DFT-PBEsol run on CCdN2 in R-3m finished: mean phonon thermal conductivity κ_ph at a temperature of 300 K = 6.315 W m-1 K-1, c-axis lattice thermal conductivity at 300 K = 7.771 W m-1 K-1, mean κ_lat of the monoisotopic crystal at T = 300 K = 6.365 W m-1 K-1
DFT-r2SCAN run on BeZnSeTe in P3m1, at 1 GPa finished: mean phonon thermal conductivity κ_ph at a temperature of 300 K = 21.57 W m-1 K-1, lattice thermal conductivity perpendicular to the c axis at 300 K = 23.39 W m-1 K-1, c-axis lattice thermal conductivity at 300 K = 17.92 W m-1 K-1, mean κ_lat of the monoisotopic crystal at T = 300 K = 23.74 W m-1 K-1
PET-OMat-S+D3(BJ) (machine-learned potential) run on ScSF in Pnma finished: mean phonon thermal conductivity κ_ph at a temperature of 300 K = 5.448 W m-1 K-1, mean κ_lat of the monoisotopic crystal at T = 300 K = 5.455 W m-1 K-1
DFT-PBEsol run on Hg3S5Zn2 in R3m (remark: doubtful) finished: mean phonon thermal conductivity κ_ph at a temperature of 300 K = 1.130 W m-1 K-1, c-axis lattice thermal conductivity at 300 K = 0.655 W m-1 K-1, mean κ_lat of the monoisotopic crystal at T = 300 K = 1.145 W m-1 K-1
DFT-r2SCAN run on Al2S3 in I41md (remark: doubtful: two programs disagree under PBEsol) finished: mean phonon thermal conductivity κ_ph at a temperature of 300 K = 8.181 W m-1 K-1, lattice thermal conductivity perpendicular to the c axis at 300 K = 8.447 W m-1 K-1, mean κ_lat of the monoisotopic crystal at T = 300 K = 8.224 W m-1 K-1
r2SCAN+D3(BJ) run on CdI2-type Se2Sn finished: mean phonon thermal conductivity κ_ph at a temperature of 300 K = 6.931 W m-1 K-1, lattice thermal conductivity perpendicular to the c axis at 300 K = 9.690 W m-1 K-1, mean κ_lat of the monoisotopic crystal at T = 300 K = 7.064 W m-1 K-1; vs observed: thermal conductivity = 6.9 W/(m K) (single crystal, in the basal plane, 300 K, laser flash)
PET-OMAD-S (machine-learned potential) run on GeO4Sn in I-4m2, biaxially strained by +1% in the (001) plane finished: mean phonon thermal conductivity κ_ph at a temperature of 300 K = 9.963 W m-1 K-1, lattice thermal conductivity perpendicular to the c axis at 300 K = 10.00 W m-1 K-1, c-axis lattice thermal conductivity at 300 K = 9.880 W m-1 K-1, mean κ_lat of the monoisotopic crystal at T = 300 K = 10.07 W m-1 K-1
PET-OMat-S (machine-learned potential) run on AlIn5Sb6 in P-4m2 finished: mean phonon thermal conductivity κ_ph at a temperature of 300 K = 7.832 W m-1 K-1, lattice thermal conductivity perpendicular to the c axis at 300 K = 8.354 W m-1 K-1, c-axis lattice thermal conductivity at 300 K = 6.788 W m-1 K-1, mean κ_lat of the monoisotopic crystal at T = 300 K = 7.869 W m-1 K-1
PET-OMat-S (machine-learned potential) run on SnC in P42/mnm finished: mean phonon thermal conductivity κ_ph at a temperature of 300 K = 102.8 W m-1 K-1, lattice thermal conductivity perpendicular to the c axis at 300 K = 90.89 W m-1 K-1, c-axis lattice thermal conductivity at 300 K = 126.5 W m-1 K-1, mean κ_lat of the monoisotopic crystal at T = 300 K = 132.7 W m-1 K-1
PET-MAD-S 1.6 (machine-learned potential) run on MgO3Zn2 in P-3m1 finished: mean phonon thermal conductivity κ_ph at a temperature of 300 K = 8.247 W m-1 K-1, lattice thermal conductivity perpendicular to the c axis at 300 K = 8.732 W m-1 K-1, c-axis lattice thermal conductivity at 300 K = 7.275 W m-1 K-1, mean κ_lat of the monoisotopic crystal at T = 300 K = 8.392 W m-1 K-1
DFT-r2SCAN run on O6PbSc2Sn in R-3 (remark: doubtful) finished: mean phonon thermal conductivity κ_ph at a temperature of 300 K = 2.984 W m-1 K-1, c-axis lattice thermal conductivity at 300 K = 2.236 W m-1 K-1, mean κ_lat of the monoisotopic crystal at T = 300 K = 2.989 W m-1 K-1
rev-vdW-DF2 run on 4H-SnS2 in P63mc finished: mean phonon thermal conductivity κ_ph at a temperature of 300 K = 8.929 W m-1 K-1, lattice thermal conductivity perpendicular to the c axis at 300 K = 12.45 W m-1 K-1, c-axis lattice thermal conductivity at 300 K = 1.889 W m-1 K-1, mean κ_lat of the monoisotopic crystal at T = 300 K = 9.105 W m-1 K-1; vs observed: SnS2 (P-3m1): thermal conductivity = 3.45 W/(m K) (nanostructure, 16 nm, in the basal plane, 295 K, microfabricated thermoelectric measurement platform)
PET-MAD-S 1.6 (machine-learned potential) run on AlN2Sc in R3m finished: mean phonon thermal conductivity κ_ph at a temperature of 300 K = 75.30 W m-1 K-1, lattice thermal conductivity perpendicular to the c axis at 300 K = 87.03 W m-1 K-1, c-axis lattice thermal conductivity at 300 K = 51.84 W m-1 K-1, mean κ_lat of the monoisotopic crystal at T = 300 K = 75.35 W m-1 K-1
DFT-PBEsol run on zinc-blende CdTe finished: mean phonon thermal conductivity κ_ph at a temperature of 300 K = 6.623 W m-1 K-1, mean κ_lat of the monoisotopic crystal at T = 300 K = 6.784 W m-1 K-1; vs observed: thermal conductivity = 0.06 W/(cm K) (298 K, approximate value)
PET-OMAD-S (machine-learned potential) run on MgHg2Te3 in P3m1 finished: mean phonon thermal conductivity κ_ph at a temperature of 300 K = 0.756 W m-1 K-1, lattice thermal conductivity perpendicular to the c axis at 300 K = 0.890 W m-1 K-1, c-axis lattice thermal conductivity at 300 K = 0.486 W m-1 K-1, mean κ_lat of the monoisotopic crystal at T = 300 K = 0.758 W m-1 K-1
DFT-r2SCAN run on LiO in P-62m finished: mean phonon thermal conductivity κ_ph at a temperature of 300 K = 9.022 W m-1 K-1, lattice thermal conductivity perpendicular to the c axis at 300 K = 8.093 W m-1 K-1, c-axis lattice thermal conductivity at 300 K = 10.88 W m-1 K-1, mean κ_lat of the monoisotopic crystal at T = 300 K = 9.072 W m-1 K-1